Calculated properties

ZnCaOS in No. 156 was studied in r2SCANh, where its calculated minimum direct band gap equals 3.97 eV and its mass per unit volume equals 3.70 g/cm^3. In the lab, ZnCaOS (hexagonal, P63mc) shows a band gap of 3.7 eV and a density of 3.66 g/cm³ (calculated from lattice parameters).
δ-AlO₂H in No. 31 was studied in HSE06+D3, where its atomic volume equals 7 Å³/atom. Experimentally, it has a volume of 7.05 Å³/atom (diffraction).